{"compound": "Mn2P", "space_group": "I4/mcm", "method": "PBEsol+DMFT", "Sommerfeld coefficient γ [mJ/(mol K²)]": 14.910, "measured": "Mn2P (P-62m): Sommerfeld coefficient 23.7 mJ/(mol K²) (by adiabatic calorimetry)"}
{"compound": "PdPtCu2", "space_group": "Fm-3m, #225", "method": "DFT-r2SCAN", "energy above hull (E_hull) [meV atom⁻¹]": 20, "energy of cohesion [eV atom⁻¹]": 4.53, "total DOS at the Fermi energy [per eV per atom]": 0.96, "bare linear specific-heat coefficient γ_b [mJ/(mol K²)]": 9.08, "ρ_calc [g cm⁻³]": 13.37, "formation energy per atom including spin-orbit coupling [eV atom⁻¹]": -0.127}
{"compound": "MgSO4", "space_group": "Cmcm, #63", "system": "5 GPa", "method": "DFT-r2SCAN", "lowest zone-center optical phonon frequency (negative if imaginary) [cm-1]": 168.4, "α_V/3 (300 K) [ppm/°C]": 8.745, "Grüneisen parameter at 300 K": 1.036, "heat capacity C_p at 300 K [J/(mol K)]": 92.82, "S(298.15 K) [J/(mol K)]": 79.62, "measured": "MgSO4 (Cmcm) at ambient pressure: linear thermal expansion coefficient 12.5 10⁻⁶/K (300 K, neutron powder diffraction); MgSO4 (orthorhombic) at ambient pressure: standard entropy 91.6 J/(mol K) (298 K); MgSO4 (phase not stated) at ambient pressure: heat capacity 96.27 J/(mol K) (298 K)"}
{"compound": "Zn2Fe3VO8", "space_group": "C2/m, #12", "method": "r2SCAN+U", "lattice vibrational entropy at 50 K [J/(mol K)]": 11, "lattice vibrational entropy at 100 K [J/(mol K)]": 52, "lattice vibrational entropy at 200 K [J/(mol K)]": 158, "lattice vibrational entropy at 298 K [J/(mol K)]": 255, "lattice vibrational entropy at 600 K [J/(mol K)]": 466, "lattice vibrational entropy at 1000 K [J/(mol K)]": 637}
{"compound": "Pd3AgGe", "space_group": "P4/nmm, #129", "method": "PET-MAD, harmonic, on a structure that the potential relaxed and DFT didn't", "upper edge divided by lower edge of the lowest-frequency gap in the phonon spectrum computed with a machine-learning force field (1 without a gap)": 1.16, "zero-point energy from a machine-learned potential [meV atom⁻¹]": 26.3, "harmonic lattice entropy at 298 K from ML force field phonons [J/(mol K)]": 185.0}
{"compound": "ScMo5", "space_group": "C2/m", "system": "at 6 GPa", "method": "PBEsol+DMFT", "Sommerfeld coefficient γ [mJ/(mol K²)]": 9.882}
{"compound": "Mn2AsP", "space_group": "Pmma", "method": "DFT-r2SCAN", "energy above hull (E_hull) [meV atom⁻¹]": 38, "energy of cohesion [eV atom⁻¹]": 3.64, "total DOS at the Fermi energy [per eV per atom]": 0.42, "bare linear specific-heat coefficient γ_b [mJ/(mol K²)]": 4.00, "ρ_calc [g cm⁻³]": 5.56}
{"compound": "NbCo4Ti5", "space_group": "P4/mmm, #123", "system": "3 GPa", "method": "PBEsol+DMFT", "Sommerfeld coefficient γ [mJ/(mol K²)]": 43.93}
{"compound": "Ta4FeCu3", "space_group": "Pmmm", "method": "PBEsol+DMFT", "Sommerfeld coefficient γ [mJ/(mol K²)]": 21.752}
{"compound": "Ir2Si", "space_group": "Pnma, #62", "method": "DFT-r2SCAN", "energy above hull (E_hull) [meV atom⁻¹]": 75, "energy of cohesion [eV atom⁻¹]": 6.80, "total DOS at the Fermi energy [per eV per atom]": 0.45, "bare linear specific-heat coefficient γ_b [mJ/(mol K²)]": 3.15, "ρ_calc [g cm⁻³]": 16.98, "formation energy per atom including spin-orbit coupling [eV atom⁻¹]": -0.463, "measured": "density 17.066 g/cm³ (X-ray)"}
{"compound": "V2CrPt8", "space_group": "C2/m", "method": "DFT-r2SCAN", "energy above hull (E_hull) [meV atom⁻¹]": 42, "energy of cohesion [eV atom⁻¹]": 5.75, "total DOS at the Fermi energy [per eV per atom]": 0.83, "bare linear specific-heat coefficient γ_b [mJ/(mol K²)]": 21.6, "ρ_calc [g cm⁻³]": 17.51, "formation energy per atom including spin-orbit coupling [eV atom⁻¹]": -0.437}
{"compound": "Sr2CuAsN", "space_group": "P21/m", "method": "DFT-r2SCAN", "energy above hull (E_hull) [meV atom⁻¹]": 59, "energy of cohesion [eV atom⁻¹]": 3.85, "total DOS at the Fermi energy [per eV per atom]": 0.41, "bare linear specific-heat coefficient γ_b [mJ/(mol K²)]": 4.80, "ρ_calc [g cm⁻³]": 4.96}
{"compound": "Sc6As3P2S", "space_group": "C2/m, #12", "method": "DFT-r2SCAN", "energy above hull (E_hull) [meV atom⁻¹]": 7, "energy of cohesion [eV atom⁻¹]": 5.28, "total DOS at the Fermi energy [per eV per atom]": 0.17, "bare linear specific-heat coefficient γ_b [mJ/(mol K²)]": 4.9, "ρ_calc [g cm⁻³]": 4.18}
{"compound": "RaAl4", "space_group": "I4/mmm, #139", "method": "DFT-r2SCAN", "energy above hull (E_hull) [meV atom⁻¹]": 0.0, "energy of cohesion [eV atom⁻¹]": 3.35, "total DOS at the Fermi energy [per eV per atom]": 0.23, "bare linear specific-heat coefficient γ_b [mJ/(mol K²)]": 2.65, "ρ_calc [g cm⁻³]": 4.49, "formation energy per atom including spin-orbit coupling [eV atom⁻¹]": -0.190}
{"compound": "AgCuCdSiS4", "space_group": "I-4, #82", "method": "DFT-r2SCAN", "lattice vibrational entropy at 50 K [J/(mol K)]": 42.4, "lattice vibrational entropy at 100 K [J/(mol K)]": 99.2, "lattice vibrational entropy at 200 K [J/(mol K)]": 192.0, "lattice vibrational entropy at 298 K [J/(mol K)]": 259.2, "lattice vibrational entropy at 600 K [J/(mol K)]": 389.6, "lattice vibrational entropy at 1000 K [J/(mol K)]": 489.6}
{"compound": "Am6MoO12", "space_group": "R-3", "method": "DFT-r2SCAN", "energy above hull (E_hull) [meV atom⁻¹]": 0.0, "energy of cohesion [eV atom⁻¹]": 5.89, "total DOS at the Fermi energy [per eV per atom]": 0.08, "bare linear specific-heat coefficient γ_b [mJ/(mol K²)]": 3.4, "ρ_calc [g cm⁻³]": 10.47, "formation energy per atom including spin-orbit coupling [eV atom⁻¹]": -3.128}
{"compound": "Y6FeGa2", "space_group": "P-62m, #189", "method": "DFT-r2SCAN", "energy above hull (E_hull) [meV atom⁻¹]": 72, "energy of cohesion [eV atom⁻¹]": 4.19, "total DOS at the Fermi energy [per eV per atom]": 0.78, "bare linear specific-heat coefficient γ_b [mJ/(mol K²)]": 16.56, "ρ_calc [g cm⁻³]": 5.18}
{"compound": "TiB3", "space_group": "R-3m, #166", "method": "PBEsol+DMFT", "Sommerfeld coefficient γ [mJ/(mol K²)]": 2.868}
{"compound": "Tl3RuO7", "space_group": "Pbam, #55", "method": "DFT-r2SCAN", "energy above hull (E_hull) [meV atom⁻¹]": 0.0, "energy of cohesion [eV atom⁻¹]": 3.84, "total DOS at the Fermi energy [per eV per atom]": 0.07, "bare linear specific-heat coefficient γ_b [mJ/(mol K²)]": 1.9, "ρ_calc [g cm⁻³]": 9.47, "formation energy per atom including spin-orbit coupling [eV atom⁻¹]": -0.859}
{"compound": "ScTiGa", "space_group": "P4/nmm, #129", "method": "PBEsol+DMFT", "Sommerfeld coefficient γ [mJ/(mol K²)]": 10.917}
{"compound": "NiAgSb6", "space_group": "C2/m, #12", "method": "r2SCAN+rVV10", "energy above hull (E_hull) [meV atom⁻¹]": 89, "energy of cohesion [eV atom⁻¹]": 3.10, "total DOS at the Fermi energy [per eV per atom]": 0.48, "bare linear specific-heat coefficient γ_b [mJ/(mol K²)]": 9.12, "ρ_calc [g cm⁻³]": 7.06, "formation energy per atom including spin-orbit coupling [eV atom⁻¹]": 0.013}
{"compound": "La2Ni3Si5", "space_group": "Ibam, #72", "method": "DFT-r2SCAN", "energy above hull (E_hull) [meV atom⁻¹]": 0.0, "energy of cohesion [eV atom⁻¹]": 5.28, "total DOS at the Fermi energy [per eV per atom]": 0.30, "bare linear specific-heat coefficient γ_b [mJ/(mol K²)]": 7.1, "ρ_calc [g cm⁻³]": 6.07}
{"compound": "NbPd4Cu2", "space_group": "P1", "method": "DFT-r2SCAN", "energy above hull (E_hull) [meV atom⁻¹]": 88, "energy of cohesion [eV atom⁻¹]": 4.59, "total DOS at the Fermi energy [per eV per atom]": 0.50, "bare linear specific-heat coefficient γ_b [mJ/(mol K²)]": 8.19, "ρ_calc [g cm⁻³]": 10.68}
{"compound": "ordered Mg0.5Zn0.5Ni", "space_group": "Fm-3m, #225", "method": "DFT-r2SCAN", "energy above hull (E_hull) [meV atom⁻¹]": 50, "energy of cohesion [eV atom⁻¹]": 3.30, "total DOS at the Fermi energy [per eV per atom]": 0.33, "bare linear specific-heat coefficient γ_b [mJ/(mol K²)]": 1.56, "ρ_calc [g cm⁻³]": 6.92}
{"compound": "WCrB2", "space_group": "I41md", "method": "PBEsol+DMFT", "Sommerfeld coefficient γ [mJ/(mol K²)]": 5.388}
{"compound": "MgNi2Sn2", "space_group": "Pmmn, #59", "method": "DFT-r2SCAN", "energy above hull (E_hull) [meV atom⁻¹]": 6, "energy of cohesion [eV atom⁻¹]": 3.75, "total DOS at the Fermi energy [per eV per atom]": 0.38, "bare linear specific-heat coefficient γ_b [mJ/(mol K²)]": 4.45, "ρ_calc [g cm⁻³]": 7.32, "formation energy per atom including spin-orbit coupling [eV atom⁻¹]": -0.240}
{"compound": "Ta2Mo9", "space_group": "C2/m, #12", "method": "DFT-r2SCAN", "energy above hull (E_hull) [meV atom⁻¹]": 1, "energy of cohesion [eV atom⁻¹]": 6.16, "total DOS at the Fermi energy [per eV per atom]": 0.47, "bare linear specific-heat coefficient γ_b [mJ/(mol K²)]": 12.1, "ρ_calc [g cm⁻³]": 11.56, "formation energy per atom including spin-orbit coupling [eV atom⁻¹]": -0.106}
{"compound": "ScCuO3", "space_group": "R-3c, #167", "method": "PBEsol+DMFT", "Sommerfeld coefficient γ [mJ/(mol K²)]": 4.485}
{"compound": "La2SbTe3", "space_group": "P4/nmm, #129", "method": "r2SCAN+rVV10", "energy above hull (E_hull) [meV atom⁻¹]": 7, "energy of cohesion [eV atom⁻¹]": 4.69, "total DOS at the Fermi energy [per eV per atom]": 0.16, "bare linear specific-heat coefficient γ_b [mJ/(mol K²)]": 2.28, "ρ_calc [g cm⁻³]": 6.88, "formation energy per atom including spin-orbit coupling [eV atom⁻¹]": -1.564}
{"compound": "HfAuZn", "space_group": "P6_3/mmc, #194", "method": "DFT-r2SCAN", "energy above hull (E_hull) [meV atom⁻¹]": 57, "energy of cohesion [eV atom⁻¹]": 4.16, "total DOS at the Fermi energy [per eV per atom]": 0.39, "bare linear specific-heat coefficient γ_b [mJ/(mol K²)]": 2.79, "ρ_calc [g cm⁻³]": 13.64, "formation energy per atom including spin-orbit coupling [eV atom⁻¹]": -0.445}
{"compound": "CuCo5", "space_group": "Cmmm, #65", "system": "(100) biaxial strain, ε = +1.5%", "method": "PBEsol+DMFT", "Sommerfeld coefficient γ [mJ/(mol K²)]": 173.28}
{"compound": "Mg13Pt2", "space_group": "P-1", "method": "DFT-r2SCAN", "energy above hull (E_hull) [meV atom⁻¹]": 42, "energy of cohesion [eV atom⁻¹]": 2.53, "total DOS at the Fermi energy [per eV per atom]": 0.34, "bare linear specific-heat coefficient γ_b [mJ/(mol K²)]": 12.2, "ρ_calc [g cm⁻³]": 3.70, "formation energy per atom including spin-orbit coupling [eV atom⁻¹]": -0.280}